Lattice constant a: theory against experiment

UO2 (Fm-3m). Calculations give 5.318 Å with DFT (LDA), 5.458 Å with DFT-HSE06, 5.351 Å with AM05, 5.462 Å with PBE0 and 5.42 Å with MS2. In the lab it is 5.449 Å (uraninite).

Mg3Ni20B6 (Fm-3m). Calculations give 10.45 Å with DFT-PBEsol and 10.55 Å with DFT-PBE. In the lab it is 10.569 Å (C6Cr23 type).

AuI (P42/ncm). Calculations give 4.381 Å with DFT-r2SCAN, 4.791 Å with PBE0, 4.607 Å with DFT-PBE, 4.832 Å with DFT-HSE06 and 4.205 Å with DFT-PBEsol. Measurements give 4.36 Å (AuI type, tetragonal) and 4.35 Å (tetragonal, powder).

CaNiH3 (Pm-3m). Calculations give 3.479 Å with DFT-PBEsol. Measurements give 3.552 Å (powder), 3.551 Å (diffraction) and 3.553 Å (powder XRD).